| Crystal | Symmetry | Theory | Mean linear thermal expansion coefficient at 300 K [10⁻⁶/K] | Mean Grüneisen parameter at 300 K | Heat capacity at constant pressure at 300 K [J/(mol K)] | Entropy at 298.15 K [J/(mol K)] | experiment |
|---|---|---|---|---|---|---|---|
| ZnTe | No. 216 | DFT-LDA | 7.687 | 0.870 | 48.22 | 80.06 | linear thermal expansion coefficient = 8.29 10⁻⁶/K (cubic, 300 K), Grüneisen parameter = 0.07 (zincblende, low-temperature limit, from thermal expansion), heat capacity = 11.876 cal/(mol K) (298 K), standard entropy = 81.94 J/(mol K) (298.15 K, adiabatic calorimetry) |
| ZnMgO2 | No. 8 | PET-OMAD-S (machine-learned potential) | 3.401 | 0.484 | 77.44 | 77.00 | - |
| rock-salt HfC | Fm-3m | PET-OMAD-S (machine-learned potential) | 6.679 | 1.751 | 38.76 | 41.58 | linear thermal expansion coefficient = 6.4 10⁻⁶/K (cubic, 298 to 1273 K), heat capacity = 34.43 J/(mol K) (298 K), standard entropy = 39.5 J/(mol K) (cubic, 298 K) |
| 3C-SiC | - | GGA-PBEsol | 2.320 | 0.705 | 27.30 | 17.152 | linear thermal expansion coefficient = 4.3 10⁻⁶/K (β, ceramic), heat capacity = 27.6 J/(mol K) (β, 298 K, whisker), standard entropy = 17 J/(mol K) (298.15 K, evaluated compilation); SiC (phase not stated): Grüneisen parameter = 0.76 (300 K) |